Computed values

Compound; Symmetry; System; Theory; κl,avg (300 K) [W/(m K)]; κL (⊥ c, 300 K) [W/(m K)]; κL along the c axis at 300 K [W/(m K)]; Lattice thermal conductivity (κxx + κyy + κzz)/3 at 300 K with one isotope per element [W/(m K)]; measured
GeSi3; P-4m2; -1.5% biaxial strain in the (001) plane; PET-OMAD-S (machine-learned potential); 67.21; 68.91; 63.81; 74.22; Si0.75Ge0.25 (alloy, amorphous): thermal conductivity 0.76 W/(m K) (film, differential 3-omega), thermal conductivity 0.76 W/(m K) (298 K, sputtered film, out-of-plane), thermal conductivity 0.76 W/(m K) (298 K, cross-plane, sputtered film)
AlN; No. 136; -; PET-MAD-S 1.6 (machine-learned potential); 205.1; 174.6; 266.1; 205.3; AlN (P63mc): thermal conductivity 2.5 W/(cm K) (single crystal, 300 K, grown by sublimation), thermal conductivity 250 W/(m K) (ceramic), thermal conductivity 316 W/(m K) (single crystal, 295 K)